Simulation summary

crystal & space group & system & theory & remark & result & expt. \\
\hline
ZrTiAgIn & P4mm, no. 99 & - & PBEsol & - & average DOS within approximately ±0.2 eV of the Fermi level 0.916 states/eV per atom; average Fermi velocity 2.933 10⁵ m/s; polarization-averaged intraband plasma energy 3.961 eV; ω$_{p}$ (basal plane) 4.329 eV; Drude ħω_p (c-axis component) 3.096 eV; direction-averaged ρλ 12.50 10⁻¹⁶ Ω m² & - \\
C$_{20}$H$_{14}$Te$_{2}$ & C2/c, no. 15 & - & r2SCAN+rVV10 & - & m$_{h}$* (∥ b) 2.8 m0; m$_{h}$* along [101] 5.4 m0 & - \\
Pm-3m VTc(100) on C2/c Bi2Se3O10(11-1) & - & - & r2SCAN+rVV10 & this method failed a lab check: work of separation & separation work 4.81 J/m2 & - \\
Na6CdCl8 & Fm-3m & interstitial Cd, in the growth that favours it most & r2SCAN with HSE06 band edges & further charges may be stable & formation energy E$_{f}$ of the defect with charge +2 for a Fermi level at the top of the valence band -5.33 eV; formation energy E$_{f}$ of the defect with charge +1 for a Fermi level at the top of the valence band -1.91 eV; formation energy E$_{f}$ of the defect with charge 0 for a Fermi level at the top of the valence band 1.75 eV & - \\
MgSc$_{2}$O$_{4}$ & Fd$\bar{3}$m, no. 227 & calculated at 600 K & r2SCAN & - & third- to second-order force ratio F$_{3}$/F$_{2}$ in percent at classical thermal displacements 20; percentage of the inverse lifetime of heat-carrying phonons due to four-phonon collisions 7; off-diagonal contribution to lattice thermal conductivity in percent 8 & - \\
V6GaP & Pm-3 & - & r2SCAN & - & shortest V–V bond length 2.26 Å; d$_{NN}$(V–P) 2.60 Å; d$_{NN}$(V–Ga) 2.63 Å & - \\
CuIn5 & P4/mmm & - & r2SCAN & - & number of electrons in occupied 3d states per Cu atom 9.7; centre of gravity of the occupied Cu 3d states with respect to the Fermi energy -3.31 eV; number of electrons in occupied 5s states per In atom 1.3; centre of gravity of the occupied In 5s states with respect to the Fermi energy -4.76 eV; number of electrons in occupied 5p states per In atom 1.8; centre of gravity of the occupied In 5p states with respect to the Fermi energy -3.65 eV & - \\
CsHg$_{2}$Cl$_{5}$ & P2$_{1}$/m, no. 11 & - & r2SCAN+rVV10 & - & atomic volume 29.0 Å^3/atom & - \\
Ag$_{3}$PtRh$_{3}$O$_{8}$ & C2/m, no. 12 & - & r2SCAN & - & stiffness matrix element C$_{44}$ 8.6 GPa; stiffness matrix element C$_{55}$ 7.2 GPa; stiffness matrix element C$_{66}$ 67.5 GPa; stiffness matrix element C$_{15}$ -3.0 GPa; stiffness matrix element C$_{25}$ 1.2 GPa; stiffness matrix element C$_{35}$ -1.1 GPa & - \\
Ca2YNi4Ga2 & C2/m & - & r2SCAN & - & absorption cross section per unit volume of a small sphere in water from 400 to 700 nm 23 μm²/μm³; absorption cross section per unit volume of a small sphere in water from 700 to 1350 nm 6.4 μm²/μm³ & - \\
C54 TiGe2 & Fddd & +2% biaxial strain in the (100) plane & r2SCAN & - & atomic volume 16.3 Å^3/atom & unstrained TiGe2 (Fddd): volume 15.97 Å³/atom (diffraction) \\
Ca$_{4}$RuO$_{6}$ & R$\bar{3}$c, no. 167 & - & r2SCAN & - & max. phonon frequency 644 cm^-1; ⟨ω$_{ph}$⟩ 316 cm^-1; Debye temperature from the mean phonon frequency 605 K; max. phononic bandgap width 0 cm^-1; phonon zero-point energy E$_{ZP}$ 58.7 meV per atom; specific heat c$_{v}$ at 298 K 0.623 kJ/(kg K) & - \\
cubic KTaO$_{3}$(110) on a rock-salt TmN(100) substrate & - & - & r2SCAN+rVV10 & - & separation work 0.85 J/m2; shortest interatomic distance across the interface 2.25 Å; interface dipole Δ 0.25 eV & - \\
SnGe$_{6}$C & P3m1, no. 156 & +2.25% uniaxial deformation along [0001] & MACE-MPA-0 (machine-learned potential) & - & lowest optical phonon frequency at Γ (imaginary shown as negative) 37.96 cm^-1 & - \\
Th$_{4}$N$_{2}$Bi$_{2}$SO & C222, no. 21 & under biaxial strain of +1.5% in the (100) plane & M06-HF & - & calculated direct gap E$_{g}$,dir 5.106 eV & - \\
CsKSnI$_{4}$ & I4mm, no. 107 & - & r2SCAN+rVV10 & - & hull distance 75 meV per atom; atomisation energy per atom 2.74 eV atom⁻¹; crystallographic density D$_{x}$ 3.87 g/cc; DFT+SOC formation energy -1.157 eV atom⁻¹ & - \\
Zr3AlO & Cmcm & neutral O vacancy, 30-atom cell & HSE06 & - & average DOS within approximately ±0.4 eV of the Fermi level 0.493 states/eV per atom & - \\
Eu$_{2}$Re$_{6}$S$_{11}$ & R$\bar{3}$c, no. 167 & - & r2SCAN & - & size of the spin moment per europium atom with spin-orbit interaction included 6.82 μ_B; net spin moment with SOC 13.95 μB per formula unit & - \\
Pb2ZrTiO6 & P4mm & - & r2SCAN & - & number of electrons in occupied 6s states per Pb atom 1.8; normalized first moment of the occupied Pb 6s projected density of states about the VBM -5.64 eV; number of electrons in occupied 6p states per Pb atom 0.9; normalized first moment of the occupied Pb 6p projected density of states about the VBM -3.30 eV; number of electrons in occupied 4d states per Zr atom 1.8; normalized first moment of the occupied Zr 4d projected density of states about the VBM -3.51 eV & - \\
HfIn$_{2}$ & Cmmm, no. 65 & - & r2SCAN & - & absorption cross section per unit volume of a small sphere in water from 400 to 700 nm 11 μm²/μm³; absorption cross section per unit volume of a small sphere in water from 700 to 1350 nm 4.4 μm²/μm³ & - \\
RbNTeO$_{3}$F$_{4}$ & P$\bar{1}$, no. 2 & - & r2SCAN & - & number of electrons in occupied 5p states per Te atom 1.5; normalized first moment of the occupied Te 5p projected density of states about the VBM -5.07 eV; number of electrons in occupied 2p states per O atom 4.5; normalized first moment of the occupied O 2p projected density of states about the VBM -2.93 eV; number of electrons in occupied 2p states per F atom 5.6; normalized first moment of the occupied F 2p projected density of states about the VBM -3.67 eV & - \\
Y$_{2}$CuTe$_{4}$ & Fd$\bar{3}$m, no. 227 & - & r2SCAN+rVV10 & - & bulk modulus B 51 GPa & - \\
MgCd3S2Te2 & P3m1 & - & r2SCAN & - & lowest optical phonon frequency at Γ (imaginary shown as negative) 25.53 cm^-1 & - \\
CuAu-ordered GaAlN2 & P-4m2 & Mg on Ga's site, in the growth that favours it most & r2SCAN with HSE06 band edges & further charges may be stable & formation energy E$_{f}$ of the defect with charge 0 for a Fermi level at the top of the valence band 2.16 eV; formation energy E$_{f}$ of the defect with charge -1 for a Fermi level at the top of the valence band 2.97 eV & - \\